BaPtSi3 [I4mm] by linear response in r2SCAN → electron-phonon coupling constant λ (r2SCAN) 0.54; vs measured: electron–phonon coupling constant 0.5 (BaNiSn3 type, by McMillan's formula, assuming mu* = 0.13)
rhombohedral Al$_{8}$CdAg [R3m, no. 160] by linear response in r2SCAN → electron-phonon coupling constant λ (r2SCAN) 0.40
tetragonal PdCaGeSi$_{2}$ [I4mm, no. 107] by linear response in r2SCAN → electron-phonon coupling constant λ (r2SCAN) 0.70
orthorhombic Pt$_{3}$Ba$_{4}$Si [Amm2, no. 38] by linear response in r2SCAN → electron-phonon coupling constant λ (r2SCAN) 0.57
cubic Ga$_{3}$Lu [Pm$\bar{3}$m, no. 221] by linear response in r2SCAN → electron-phonon coupling constant λ (r2SCAN) 0.61; vs measured: electron–phonon coupling constant 0.55 (cubic AuCu3-type, single crystal, by McMillan's formula, specific heat with McMillan inversion)
cubic PbTlSc$_{6}$C$_{2}$ [Fm$\bar{3}$m, no. 225] by linear response in r2SCAN → electron-phonon coupling constant λ (r2SCAN) 0.13
cubic Ta$_{3}$MgC$_{4}$ [Pm$\bar{3}$m, no. 221] by linear response in r2SCAN → electron-phonon coupling constant λ (r2SCAN) 0.68
rock-salt SnP [Fm-3m] by linear response in r2SCAN → electron-phonon coupling constant λ (r2SCAN) 0.56